Compound & Space group & Case & Functional & Remark & Result & observed \\
\hline
ZnSb2O4 & P42/mbc & - & r²SCAN+rVV10 & - & average volume per atom 15.2 Å3/atom & volume = 15.28 Å³/atom (diffraction) \\
indium monosulfide (InS) & I4/mmm & - & HSE06 with spin–orbit coupling & - & intrinsic carrier concentration ni at room temperature 8.7e+13 per cm³; intrinsic carrier concentration ni at T = 600 K 1.2e+17 per cm³; intrinsic carrier concentration ni at T = 900 K 1.8e+18 per cm³ & - \\
TaP2Se6 & R3 & - & r²SCAN+rVV10 & - & density of states at the Fermi energy 0.37 per eV per atom & - \\
Ir2Rh4La & I4/mmm & - & r2SCAN & - & hyperbolic bandwidth 0.00 eV; ⟨ε2^inter⟩ (800–2500 nm) 58 & - \\
Rh5Sc2B2P & P4/mbm & - & r2SCAN & - & abs. cross section per particle volume (small sphere in water, 400–700 nm) 12 μm²/μm³; abs. cross section per particle volume (small sphere in water, 700–1350 nm) 5.0 μm²/μm³ & - \\
TaGaSrO5 & C2/c & Ga-site vacancy & r²SCAN with HSE06 band edges & further charges may be stable & zero-phonon line energy E_ZPL for capture of an electron by the defect with charge +1 3.41 eV; E_rel (e⁻ capture at q = +1) 1.47 eV; mean phonon energy ħω for electron capture at q = +1 78 meV; configuration-coordinate crossing-point barrier for electron capture by the +1 charge state 0.64 eV; vertical emission energy for radiative electron capture by the +1 state 1.94 eV; emission linewidth at room temperature for electron capture by the +1 charge state 0.84 eV & - \\
gold diantimonide (AuSb2) & Pnnm & - & r²SCAN+rVV10 & - & DOS(EF) (with SOC) 0.45 per eV per atom & - \\
Ti5RhSb2 & I4/mcm & - & r2SCAN & - & main component Vzz of the EFG tensor at Rh -5.76 ×10²¹ V/m²; quadrupole asymmetry parameter for rhodium 0.00; main component Vzz of the EFG tensor at Sb 13.8 ×10²¹ V/m²; quadrupole asymmetry parameter for antimony 0.77; Sb NQCC (absolute value) 181 MHz; highest ν_NQR(Sb) 49.9 MHz & - \\
LuNaCs2Br6 & Fm-3m & at the lattice parameters of Cs2NaLuCl6 & N12 & - & computed Eg^dir 4.533 eV & - \\
amorphous Cu55Ta45 & - & - & r2SCAN & a learned potential made the glass & mass density (ρ) 13.106 g/cc; average CN 12.333; average bond distance 2.752 Å; energy of formation from the elements 0.168 eV per atom & - \\
BiSnSbO6 & P-31c & O vacancy, in the growth that favours it most & r²SCAN with HSE06 band edges & further charges may be stable & formation energy E_f of the defect with charge +2 for a Fermi level at the top of the valence band -1.47 eV; formation energy E_f of the defect with charge +1 for a Fermi level at the top of the valence band 0.24 eV; formation energy E_f of the defect with charge 0 for a Fermi level at the top of the valence band 1.64 eV; formation energy E_f of the defect with charge -1 for a Fermi level at the top of the valence band 4.72 eV; formation energy E_f of the defect with charge -2 for a Fermi level at the top of the valence band 7.69 eV & - \\
CuNbO3 & P21/c & +2% biaxial strain in the (001) plane, other dimensions held & r2SCAN & - & mean distance to the closest neighbouring atom 1.930 Å; shortest bond length from O to its first coordination sphere 1.907 Å; d_max from O to its first coordination shell 2.179 Å & - \\
Al3Ga3P5As & P2 & neutral antisite As on the P sublattice (site 3 of 3), 24-atom host supercell & PBEsol & - & computed max. energy gap near EF 1.262 eV; computed highest occupied to lowest unoccupied eigenvalue gap 1.262 eV & - \\
SnGaZnSb3 & Imm2 & neutral antisite Sb on the Sn sublattice, 30-atom simulation cell, with respect to the elemental phases & HSE06 & doubtful: it includes the strain energy of another functional's geometry & defect formation energy 1.00 eV & - \\
ZnCuZr6 & Pm-3 & - & r2SCAN & - & imaginary part of the interband dielectric function at 0.5 eV 72; imaginary part of the interband dielectric function at 0.75 eV 71; imaginary part of the interband dielectric function at 1 eV 48; imaginary part of the interband dielectric function at 1.25 eV 47; imaginary part of the interband dielectric function at 1.5 eV 44; imaginary part of the interband dielectric function at 2 eV 24 & - \\
MnCaS2O8 & C2/m & - & r2SCAN & - & computed energy band gap 3.59 eV & - \\
InNi4Y & Cmmm & - & r2SCAN & - & per-atom electron population of the occupied Y(4d) states 2.2; normalized first moment of the occupied Y 4d projected density of states about EF -2.65 eV; per-atom electron population of the occupied Ni(3d) states 8.9; normalized first moment of the occupied Ni 3d projected density of states about EF -1.81 eV; per-atom electron population of the occupied In(5s) states 1.2; normalized first moment of the occupied In 5s projected density of states about EF -6.76 eV & - \\
MnCrTi & Imma & - & r2SCAN & - & imaginary part of the interband dielectric function at 0.5 eV 41; imaginary part of the interband dielectric function at 0.75 eV 40; imaginary part of the interband dielectric function at 1 eV 45; imaginary part of the interband dielectric function at 1.25 eV 44; imaginary part of the interband dielectric function at 1.5 eV 41; imaginary part of the interband dielectric function at 2 eV 37 & - \\
anatase titanium dioxide & - & +3.38% [001]/[100] shear strain & GLLB-SC & - & CBM effective mass 0.81 mₑ & unstrained TiO2 (anatase, I41/amd): electron mass = 1 m_e (single crystal) \\
NiAs-type SnIr & P6_3/mmc & +1.5% (11-20) biaxial strain, out-of-plane dimension fixed & PBEsol & without LO-TO splitting & top zone-centre optical mode 163 cm⁻¹ & - \\
MnCu4Te4 & I-42m & - & r2SCAN & - & K0 56 GPa & - \\
InMg2AgTe4 & I-42m & Te-site F, at the allowed chemical potentials that minimize its formation energy & r²SCAN+rVV10 with HSE06 band edges & - & formation energy E_f of the defect with charge +1 for a Fermi level at the top of the valence band 1.00 eV; formation energy E_f of the defect with charge 0 for a Fermi level at the top of the valence band 2.10 eV; formation energy E_f of the defect with charge -1 for a Fermi level at the top of the valence band 3.26 eV & - \\
AuInSnS3 & Cmcm & - & r2SCAN & - & computed min. direct gap (incl. SOC) 1.01 eV & - \\
Co2MoTi2Ta & Fmm2 & - & PBEsol & - & lowest zone-center optical phonon frequency (negative if imaginary) 130.0 cm⁻¹; EPC constant λ 0.557; electron mean free path (EMFP) at room temperature 1.853 nm & - \\